Computed values

When BaRh₂BiSb in I4mm, no. 107 is calculated with r2SCAN, the volume per atom is 26 A^3/atom. As measured, unstrained GaP (F-43m) has a volume of 20.24 Å³/atom (diffraction). We ran GFN1-xTB (tight binding) on zinc-blende GaP in F-43m (-1.6% biaxial strain in the (001) plane) and found that its volume per atom is 22 A^3/atom. We ran PBEsol on MoTiN₂ in R3̄m, no. 166 and found that its volume per atom is 10 A^3/atom. We ran r2SCAN on Cs₂LiBiCl₆ in Fm3̄m, no. 225 and found that its volume per atom is 30 A^3/atom. We ran optB86b-vdW on LuThO₃Cl in P4/nmm, no. 129 and found that its volume per atom is 16 A^3/atom. We ran r2SCAN on MgAuSb in F4̄3m, no. 216 and found that its volume per atom is 23 A^3/atom. We ran PBE on cubic fluoroperovskite RbBeF₃ and found that its volume per atom is 11 A^3/atom. We ran r2SCAN on Mn₃Fe₄Pt₆Al₇ in P4mm, no. 99 and found that its volume per atom is 14 A^3/atom. When Mn₅Ge₃B in P6₃/mcm, no. 193 is calculated with r2SCAN, the volume per atom is 12 A^3/atom. When LuH2 (Fm-3m) is measured, the volume is 10.62 Å³/atom (diffraction). When fluorite-type LuH2 in Fm-3m is calculated with PBEsol, the volume per atom is 10 A^3/atom. We ran r2SCAN+rVV10 on TlCuHfTe₃ in Cmcm, no. 63 and found that its volume per atom is 28 A^3/atom. We ran r2SCAN+rVV10 on K2S2 in Immm and found that its volume per atom is 32 A^3/atom.